{"compound": "Hf2PdSb3", "space_group": "P-4m2", "system": "Au substituting for Pd, 1 in 4", "method": "r²SCAN", "lattice parameter along the a axis [Å]": 3.955, "cell parameter along the c axis [Å]": 8.548, "⟨d_NN⟩ (dopant site, 8-fold coordination) [Å]": 2.939, "volumetric strain based on volume per atom [%]": 0.717}
{"compound": "ZrHfS2Te2", "space_group": "P-3m1, trigonal", "system": "(0001) biaxial strain, ε = +1.5%", "method": "r2SCAN+rVV10", "lattice parameter along the a axis [Å]": 3.851, "cell parameter along the c axis [Å]": 12.63, "mass density [g/cm3]": 6.033, "mean NN distance [Å]": 2.735, "shortest Hf–neighbor distance in the first coordination shell [Å]": 2.861, "distance from Hf to its farthest first-shell neighbor [Å]": 2.861}
{"compound": "Ba2LaTaO6", "space_group": "C2/m", "system": "-1% biaxial strain in the (001) plane", "method": "r²SCAN", "lattice parameter along the a axis [Å]": 10.43, "b-axis length [Å]": 6.033, "cell parameter along the c axis [Å]": 6.187, "mass density [g/cm3]": 7.153, "mean NN distance [Å]": 2.181, "shortest O–neighbor distance in the first coordination shell [Å]": 1.998}
{"compound": "Al5Ru6Nb", "space_group": "C2/m, monoclinic", "method": "r²SCAN", "lattice parameter along the a axis [Å]": 7.389, "b-axis length [Å]": 12.77, "cell parameter along the c axis [Å]": 4.270}
{"compound": "Fe2P", "space_group": "P-62m", "method": "vdW-DF-cx", "lattice parameter along the a axis [Å]": 5.675, "cell parameter along the c axis [Å]": 3.438, "lab value": "a = 5.87, c = 3.46 Å (C22 type)"}
{"compound": "Ir6CrV", "space_group": "P-6m2, hexagonal", "method": "r²SCAN", "lattice parameter along the a axis [Å]": 5.410, "cell parameter along the c axis [Å]": 4.301}
{"compound": "Rh3Mn3ScP4", "space_group": "P-6m2, hexagonal", "method": "GGA-PBEsol", "lattice parameter along the a axis [Å]": 6.732, "cell parameter along the c axis [Å]": 3.525, "mass density [g/cm3]": 7.709, "mean NN distance [Å]": 2.362, "mean interatomic distance between scandium and its 12 nearest neighbouring atoms [Å]": 2.883}
{"compound": "CrB-type YGe", "space_group": "Cmcm", "method": "r²SCAN", "lattice parameter along the a axis [Å]": 4.285, "b-axis length [Å]": 10.73, "cell parameter along the c axis [Å]": 3.954, "mass density [g/cm3]": 5.901, "mean NN distance [Å]": 2.828, "mean interatomic distance between germanium and its 9 nearest neighbouring atoms [Å]": 2.962, "lab value": "a = 4.262, b = 10.694, c = 3.941 Å (powder, diffraction, on the paper's own axes)"}
{"compound": "BiInRbH", "space_group": "R3m, rhombohedral", "method": "r²SCAN", "lattice parameter along the a axis [Å]": 4.710, "cell parameter along the c axis [Å]": 20.22, "mass density [g/cm3]": 5.260, "mean NN distance [Å]": 2.382}
{"compound": "B3Si", "space_group": "Imma", "system": "Co substituting for B (site 4 of 4), 1 in 48", "method": "HSE", "lattice parameter along the a axis [Å]": 8.305, "b-axis length [Å]": 12.51, "cell parameter along the c axis [Å]": 6.265, "⟨d_NN⟩ (dopant site, 6-fold coordination) [Å]": 1.997, "volumetric strain based on volume per atom [%]": 0.528}
{"compound": "chalcopyrite CuAlSe2", "space_group": "I-42d", "system": "Na substituting for Cu, 1 in 8", "method": "r²SCAN", "lattice parameter along the a axis [Å]": 5.663, "cell parameter along the c axis [Å]": 11.05, "⟨d_NN⟩ (dopant site, 4-fold coordination) [Å]": 2.657, "volumetric strain based on volume per atom [%]": 2.448}
{"compound": "Gd3S2F4", "space_group": "I4/mmm, tetragonal", "system": "under uniaxial strain of +1.5% in the [001] direction", "method": "GGA-PBEsol", "lattice parameter along the a axis [Å]": 3.854, "cell parameter along the c axis [Å]": 19.63, "mass density [g/cm3]": 6.968, "mean NN distance [Å]": 2.517, "shortest Gd–neighbor distance in the first coordination shell [Å]": 2.338, "distance from Gd to its farthest first-shell neighbor [Å]": 2.795}
{"compound": "CdMgS2", "space_group": "R3m, rhombohedral", "method": "r²SCAN", "lattice parameter along the a axis [Å]": 4.082, "cell parameter along the c axis [Å]": 19.97, "mass density [g/cm3]": 3.473, "mean NN distance [Å]": 2.474}
{"compound": "Mn2FeGeN", "space_group": "I4/mcm", "system": "Si substituting for Ge, 1 in 8", "method": "GGA-PBEsol", "lattice parameter along the a axis [Å]": 5.190, "cell parameter along the c axis [Å]": 7.464, "⟨d_NN⟩ (dopant site, 8-fold coordination) [Å]": 2.447, "volumetric strain based on volume per atom [%]": -0.559}
{"compound": "Bi2PdFeTi2", "space_group": "I-42d, tetragonal", "system": "P = 2.5 GPa", "method": "HSE", "lattice parameter along the a axis [Å]": 6.105, "cell parameter along the c axis [Å]": 12.04, "mass density [g/cm3]": 10.00, "mean NN distance [Å]": 2.593, "average Bi-site bond length (10 nearest neighbors) [Å]": 2.877}
{"compound": "In2La2BaS7", "space_group": "Pbam, orthorhombic", "method": "vdW-DF3-opt2", "lattice parameter along the a axis [Å]": 11.558, "b-axis length [Å]": 12.355, "cell parameter along the c axis [Å]": 4.065}
{"compound": "B1 magnesium sulfide", "method": "GGA-PBE", "lattice parameter along the a axis [Å]": 5.230, "lab value": "a = 5.19 Å (cF8)"}
{"compound": "InNb2", "space_group": "I4/mmm, tetragonal", "method": "r²SCAN", "lattice parameter along the a axis [Å]": 3.500, "cell parameter along the c axis [Å]": 9.471}
{"compound": "TaFe2", "space_group": "P63/mmc", "method": "r2SCAN+D3", "lattice parameter along the a axis [Å]": 4.841, "cell parameter along the c axis [Å]": 7.872, "lab value": "a = 4.81, c = 7.86 Å (C14)"}
{"compound": "BiBa2KO5", "space_group": "Immm, orthorhombic", "system": "(010) biaxial strain, ε = -2%", "method": "r²SCAN", "lattice parameter along the a axis [Å]": 4.195, "b-axis length [Å]": 6.590, "cell parameter along the c axis [Å]": 11.98, "mass density [g/cm3]": 6.047, "mean NN distance [Å]": 2.321, "shortest K–neighbor distance in the first coordination shell [Å]": 3.194}
{"compound": "W2BiErO9", "space_group": "Pnma, orthorhombic", "method": "r2SCAN+D3", "lattice parameter along the a axis [Å]": 31.749, "b-axis length [Å]": 5.608, "cell parameter along the c axis [Å]": 3.925, "lab value": "a = 32.112, b = 5.64, c = 3.958 Å (293 K, diffraction, on the paper's own axes)"}
{"compound": "Ru2YGeP", "space_group": "I4mm, tetragonal", "method": "r²SCAN", "lattice parameter along the a axis [Å]": 4.126, "cell parameter along the c axis [Å]": 9.730, "mass density [g/cm3]": 7.912, "mean NN distance [Å]": 2.500, "mean interatomic distance between phosphorus and its 5 nearest neighbouring atoms [Å]": 2.352}
{"compound": "MgRbH2F", "space_group": "P4/mmm, tetragonal", "system": "under uniaxial strain of +2.25% in the [110] direction", "method": "r²SCAN", "lattice parameter along the a axis [Å]": 4.126, "cell parameter along the c axis [Å]": 4.072, "mass density [g/cm3]": 3.133, "mean NN distance [Å]": 2.217, "shortest F–neighbor distance in the first coordination shell [Å]": 2.036, "distance from F to its farthest first-shell neighbor [Å]": 2.036}
{"compound": "C14 Laves phase Fe2Nb", "space_group": "P63/mmc, hexagonal", "method": "AM05", "lattice parameter along the a axis [Å]": 4.699, "cell parameter along the c axis [Å]": 7.720, "lab value": "a = 4.83, c = 7.89 Å (C14)"}